DFT results

DFT-PBEsol predicts that ZnMgBa2N in P4/mmm has a D(E) averaged from about 0.4 eV below to about 0.4 eV above E_F of 0.643 states/eV per atom.

DFT-r2SCAN gives La2RhAu3Ge4 in P-4m2 a mean Bader charge on lanthanum atoms of 1.64 e, a mean Bader charge on rhodium atoms of -0.66 e, a mean Bader charge on gold atoms of -0.97 e and a mean Bader charge on germanium atoms of 0.07 e.

DFT-r2SCAN gives ordered NaBa0.5Ca0.5Ta2O6 in Immm a ρ(300 K) of 19.1 uOhm cm.

DFT-HSE06 predicts that Hg2Co2O2(SO4)2·H2O in Pbcm has a largest magnitude of the magnetisation integrated over one Co-centred atomic sphere of 2.63 Bohr magnetons.

a learned potential predicts that glassy Te45As41Ga14 has a density of 5.136 g/cm3, a number density n of 31.592 atoms/nm³ and a mean number of nearest neighbours per atom of 2.808.

Experiment gives FeGe (P213) a bulk modulus of 130 GPa (cubic B20, 295 K, high-pressure synchrotron powder diffraction). DFT-r2SCAN gives B20 iron germanide a d ln M/d ln V of 1.91 and a bulk modulus of elasticity of 106 GPa.

r2SCAN+rVV10 with HSE06 band edges predicts that BiGaO3(001) on SiC(110) (F-43m) has a ΔE_v (BiGaO3 relative to SiC) of -0.72 eV and a ΔE_c (BiGaO3 relative to SiC) of 0.00 eV.

r2SCAN+rVV10 predicts that the Co2MnSi(111)/LaNbO4(22-1) interface (remark: this method failed a lab check: work of separation) has an ideal work of separation (W_sep) of 1.85 J m⁻².

r2SCAN+rVV10 predicts that GeS (germanium monosulfide) in Imm2 has a mean Bader atomic volume of germanium of 21.3 Å³ and a mean Bader atomic volume of sulfur of 26.5 Å³.

HSE06, as a correction to r2SCAN+rVV10 gives the (11-20) surface of rhombohedral CsGeBr3 in R3m (against: TiO2) (remark: about 0.3 eV less on a face of like energy) a HSE06 depth of the valence band maximum below the vacuum level of 5.05 eV and a surface electron affinity χ calculated with HSE06 of 3.65 eV.

DFT-r2SCAN predicts that Ti3PS3 in I4_132 has a plasma energy ħω_p of 1.02 eV, a root-mean-square Fermi velocity of 1.56 ×10⁵ m/s and a bulk resistivity × electron mean free path of 82.7 ×10⁻¹⁶ Ω m².

DFT-r2SCAN gives InRuNiMg in F-43m a mean Bader charge on magnesium atoms of 1.59 e, a mean Bader charge on nickel atoms of -0.61 e, a mean Bader charge on ruthenium atoms of -1.20 e and a mean Bader charge on indium atoms of 0.22 e.

PET-MAD-S 1.6 (machine-learned potential) gives NaAsS2 in C2/c a min. optical phonon freq. at Γ (imag. as negative) of 30.42 cm^-1.

DFT-HSE06 gives carbon on the arsenic site in LaSrAsSe in R3m an acceptor ionization energy (0/−) of 0.69 eV and a trap depth E_c − E_t (0/−) of 0.68 eV.

rev-vdW-DF2 predicts that Rb2Sn2O3 in R-3m has a computed energy gap of 1.09 eV.

PBEsol+DMFT at 600 K with a fixed double counting, paramagnetic gives TiTe4 in P4/mcc an E_g (DMFT, paramagnetic) of 0.0 eV, a mass enhancement m*/m from DFT+DMFT of 1.11, a DMFT Sommerfeld coefficient C_el/T per formula unit of 4.4 mJ/(mol K²), a largest equal-time local moment ⟨m_z²⟩^(1/2) from dynamical mean-field theory (DMFT) of 1.61 Bohr magnetons and a maximum single-axis long-lived local moment of the paramagnetic phase from DMFT of 0.11 Bohr magnetons.

r2SCAN+U+rVV10 predicts that Fe2Cu3CaSb2O12 in Pn-3 has an incompressibility of 209 GPa.

r2SCAN with the gap of HSE06, with independent particles predicts that stannite-type copper magnesium tin selenide has an extinction coefficient k of the film at 248 nm of 1.66 and an index of refraction of the film at 248 nm of 2.57.

DFT-r2SCAN gives AuNiLa2 in Pmn2_1 a mean Bader atomic volume of lanthanum of 24.1 Å³, a mean Bader atomic volume of nickel of 23.3 Å³ and a mean Bader atomic volume of gold of 29.9 Å³.

DFT-r2SCAN gives AlFeLa3S7 in P6_3 an rms displacement of La along c at 298 K of 0.106 angstrom, a root-mean-square displacement of lanthanum perpendicular to the c axis at 298 K of 0.092 angstrom, an rms displacement of Fe along c at 298 K of 0.101 angstrom, a root-mean-square displacement of iron perpendicular to the c axis at 298 K of 0.112 angstrom, an rms displacement of Al along c at 298 K of 0.082 angstrom and a root-mean-square displacement of aluminum perpendicular to the c axis at 298 K of 0.098 angstrom.

DFT-r2SCAN predicts that Y2Ga7 in P-3m1 has a modulus of rigidity (G) of 32.3 GPa, an elastic modulus of 85.4 GPa, a Poisson's ratio σ of 0.32, a density of 6.51 g/cm3, a bulk modulus of elasticity of 78.4 GPa and a universal anisotropy of 2.0.

DFT-HSE06 predicts that GeN2S2O8F6 in P2_1/c has a computed smallest direct gap of 3.80 eV.

r2SCAN+rVV10 with HSE06 band edges predicts that Hg vacancy in Mg2HgZnSe4 in I-42m (in the growth that favours it most) has a formation energy in the +2 charge state with the Fermi level at the valence band maximum of 1.30 eV, a formation energy in the +1 charge state with the Fermi level at the valence band maximum of 2.49 eV, a formation energy in the 0 charge state with the Fermi level at the valence band maximum of 2.72 eV, a formation energy in the -1 charge state with the Fermi level at the valence band maximum of 2.89 eV and a formation energy in the -2 charge state with the Fermi level at the valence band maximum of 4.21 eV.

r2SCAN+rVV10 predicts that Pd2CoTe2 in Ibam has a ΔE_f of -0.25 eV/atom.

DFT-r2SCAN predicts that Hf2Se (dihafnium selenide) in P6_3/mmc has a density of 11.56 g/cm3, a ΔE vs. competing phases of -43 meV/atom, a cohesive energy of 6.02 eV/atom and a N(E_F) of 0.35 per eV per atom.

r2SCAN with HSE06 band edges predicts that a hafnium vacancy in orthorhombic perovskite strontium hafnate in Pnma (in the growth that favours it most) (remark: further charges may be stable) has a formation energy in the +3 charge state with the Fermi level at the valence band maximum of 3.32 eV, a formation energy in the +2 charge state with the Fermi level at the valence band maximum of 4.58 eV, a formation energy in the +1 charge state with the Fermi level at the valence band maximum of 5.80 eV, a formation energy in the 0 charge state with the Fermi level at the valence band maximum of 7.01 eV and a formation energy in the -1 charge state with the Fermi level at the valence band maximum of 8.92 eV.

DFT-r2SCAN gives Eu2BN2I in R-3m a m_n* parallel to the (001) plane of 0.53 mₑ and an electron effective mass m_e* along the c direction of 0.89 mₑ.

DFT (LDA) predicts that ordered InTeBr0.5I0.5 in Cm has a volume per atom of 34.9 Å³ per atom.

Experimentally, Au (Fm-3m) has a plasma energy of 8.9 eV (Drude fit with constant interband permittivity). MS0 predicts that face-centered cubic gold has a D(E) averaged from about 0.2 eV below to about 0.2 eV above E_F of 0.280 states/eV per atom, a Fermi velocity averaged over the Fermi surface of 13.52 10⁵ m/s, a direction-averaged Drude plasma frequency of 9.027 eV and a direction-averaged ρλ of 8.281 10⁻¹⁶ Ω m².

DFT-r2SCAN predicts that a BaSi/GaN(10-10) Schottky junction has an interface energy per unit area of 1.06 J m⁻².

DFT-r2SCAN gives Gd3CeS6 in P2_1/m a largest spin magnetic moment in an atom-centered sphere of 6.97 Bohr magnetons.

r2SCAN+rVV10 gives 1L-WSe2/1L-CdI2 an adhesion energy of 12.7 meV/Å², a vertical distance between the layers of 3.70 angstrom and an interfacial dipole shift of 0.0514 eV.